{"formula": "PrRh2Ge2", "sg": "I4/mmm, no. 139", "xc": "DFT (r2SCAN)", "volume per atom [A^3/atom]": 18.3, "expt.": "volume = 17.95 Å³/atom (diffraction)"}
{"formula": "Ta2Nb3W", "sg": "R-3m, no. 166", "xc": "PET-OMat-S (machine-learned potential)", "wavenumber of the lowest-lying optical phonon at the Brillouin zone centre (negative if imaginary) [cm^-1]": 93.91}
{"formula": "Al3B5N8", "sg": "P-6m2, no. 187", "case": "pressurized to 4 GPa", "xc": "r²SCAN+D3(BJ)", "lattice parameter along the a axis [angstrom]": 2.746, "c-axis lattice parameter [angstrom]": 25.12, "mass density [g/cm3]": 2.500, "⟨d_NN⟩ [angstrom]": 1.597, "smallest first-neighbour distance of boron [angstrom]": 1.586, "maximum first-shell bond length around boron [angstrom]": 1.586}
{"formula": "La2Ag3In4Ga", "sg": "P-4m2, no. 115", "xc": "DFT (r2SCAN)", "volume per atom [A^3/atom]": 24.3}
{"formula": "Ni2PdSnO5", "sg": "Pm, no. 6", "xc": "r²SCAN+U+rVV10", "mass density [g/cm3]": 7.19, "formation energy with respect to competing phases [meV per atom]": 86, "electronic DOS g(E_F) [per eV per atom]": 0.09}
{"formula": "FeNbS5", "sg": "P21/m", "xc": "r²SCAN+rVV10", "mass density [g/cm3]": 3.85}
{"formula": "Ti2V2Mo3", "sg": "R-3m", "xc": "DFT (r2SCAN)", "absorption cross section per unit volume of a small sphere in water from 400 to 700 nm [μm²/μm³]": 11, "absorption cross section per unit volume of a small sphere in water from 700 to 1350 nm [μm²/μm³]": 4.2}
{"formula": "LuWO4", "sg": "Cmmm, no. 65", "xc": "DFT-PBEsol", "incompressibility [GPa]": 201}
{"formula": "BaSi2", "sg": "P4332", "case": "Rb substituting for Ba, 1 in 8", "xc": "DFT-PBEsol", "calculated energy gap between occupied and unoccupied states [eV]": 0.000}
{"formula": "Y6SnTe3Se2", "sg": "C2/m, no. 12", "xc": "hybrid DFT (HSE06)", "calculated band gap E_g [eV]": 0.00}
{"formula": "Mo3PtGaN", "sg": "P2_13, no. 198", "xc": "DFT (r2SCAN)", "formation enthalpy [eV per atom]": -0.43}
{"formula": "Mg6Ag5Au", "sg": "Cmmm, no. 65", "xc": "DFT (r2SCAN)", "Im ε_inter at ħω = 0.5 eV": 28, "Im ε_inter at ħω = 0.75 eV": 23, "Im ε_inter at ħω = 1 eV": 16, "Im ε_inter at ħω = 1.25 eV": 11, "Im ε_inter at ħω = 1.5 eV": 13, "Im ε_inter at ħω = 2 eV": 18}